{"formula": "Pd3Mg4", "sg": "No. 148", "case": "neutral Pd-on-Mg antisite defect (next to 7 Mg and 7 Pd), 28-site supercell, μ_Mg at the Mg-rich limit", "xc": "PBEsol", "defect formation energy [eV]": 1.8}
{"formula": "GaAu6Zr", "sg": "No. 12", "xc": "r2SCAN", "permittivity at 633 nm (ε1)": -5.6, "permittivity at 633 nm (ε2)": 25}
{"formula": "a-Co0.41Fe0.38B0.21", "xc": "r2SCAN", "remark": "a learned potential made the glass", "density [g/cm³]": 7.838, "mean coordination": 12.24, "mean bond length [Å]": 2.436, "formation energy [eV/atom]": 0.004}
{"formula": "Fm-3m Pt(111)/P3121 GeO2(10-10) interface, fit 2", "xc": "r²SCAN+rVV10", "shortest distance across [Å]": 1.98}
{"formula": "Al2MgS4", "sg": "No. 227", "xc": "G0W0 from r²SCAN, with spin-orbit coupling where it matters, at 300 K", "density-of-states mass of the holes by G0W0 [mₑ]": 7.21}
{"formula": "Ba3Ga(BO3)3", "sg": "R-3", "xc": "r2SCAN", "elastic constant (C11) [GPa]": 144, "elastic constant (C12) [GPa]": 57.8, "elastic constant (C13) [GPa]": 65.6, "elastic constant (C33) [GPa]": 208, "elastic constant (C44) [GPa]": 47.8, "elastic constant (C14) [GPa]": 0.9}
{"formula": "Ti2Ni2Zn", "sg": "P4/mbm", "xc": "r2SCAN", "states at the Fermi level [per eV per atom]": 0.61}
{"formula": "Nb2MnTe6", "sg": "No. 12", "xc": "r2SCAN", "calculated band gap [eV]": 0.0}
{"formula": "VBO4", "sg": "I-4", "xc": "HSE06", "calculated band gap [eV]": 4.5}
{"formula": "Ca3Sr4", "sg": "No. 71", "xc": "r2SCAN", "density [g/cm³]": 2.23}
{"formula": "Au2Cu2SnSb", "sg": "I4mm", "xc": "r2SCAN", "volume [Å³/atom]": 18}
{"formula": "BeZnO2", "sg": "No. 122", "xc": "an optimally tuned hybrid (PBE-based)", "tuned share of exact exchange at short range [%]": 30.4, "spread of the Wannier function that it's tuned on [Å²]": 0.93}
{"formula": "Ta2BaAs2O11", "sg": "No. 166", "xc": "PBEsol", "remark": "doubtful", "hole mass (harmonic mean over directions) [m_e]": 1.521}
{"formula": "TaTlS3", "sg": "No. 62", "xc": "r²SCANh", "volume [Å³/atom]": 24, "experiment": "volume 22.97 Å³/atom (diffraction)"}
{"formula": "Cu2CrTi3(PO4)6", "sg": "R3", "xc": "r²SCAN+U", "net moment [μB/atom]": 0.1}
{"formula": "GaBe2CuTe4", "sg": "No. 121", "case": "neutral Cu vacancy, Cu-rich growth conditions", "xc": "r²SCAN+rVV10", "unrelaxed formation energy [eV]": 0.58}
{"formula": "CsVPS5", "sg": "P-1", "xc": "r²SCAN+rVV10", "gap slope with pressure [meV/GPa]": -27.5, "calculated gap slope with log volume [eV]": 0.22, "calculated least direct gap slope with log volume [eV]": 0.36, "log moment slope with log volume": 0.09, "hydrostatic bulk modulus [GPa]": 8.1}
{"formula": "Mg3BN3", "sg": "P63/mmc", "xc": "r2SCAN", "shear modulus [GPa]": 41, "Young's modulus [GPa]": 110}
{"formula": "CaSr8", "sg": "No. 139", "xc": "r2SCAN", "energy of formation [eV/atom]": 0.0}
{"formula": "CeCaO2Te", "sg": "No. 107", "xc": "r2SCAN", "electrons per atom (filled shells, Te 5s)": 1.8, "band centre from the valence band top (filled shells, Te 5s) [eV]": -10.16, "electrons per atom (filled shells, Te 5p)": 4.8, "band centre from the valence band top (filled shells, Te 5p) [eV]": -1.58}
{"formula": "GaAuLa2", "sg": "No. 38", "xc": "r2SCAN", "interband ε2 (0.5 eV)": 66, "interband ε2 (0.75 eV)": 54, "interband ε2 (1 eV)": 41, "interband ε2 (1.25 eV)": 25, "interband ε2 (1.5 eV)": 21, "interband ε2 (2 eV)": 17}
{"formula": "MnMg0.5Al0.5Ge", "sg": "No. 129", "case": "random mixed crystal", "xc": "r2SCAN", "energy of formation [eV/atom]": -0.2}
{"formula": "Nb8C3N2", "sg": "C2/m", "xc": "r2SCAN", "unscreened plasma energy of free electrons [eV]": 3.57, "least unscreened plasma energy over polarisations [eV]": 3.25, "lowest plasmon [eV]": 20.98, "sunlight absorbed by an opaque piece [%]": 43, "daylight through a 10 nm film [%]": 21, "width of hyperbolic range [eV]": 0.00}
{"formula": "Fd-3m C(110)/P21/c Ba3As14(010) interface", "xc": "r²SCAN+rVV10", "shortest distance across [Å]": 1.97}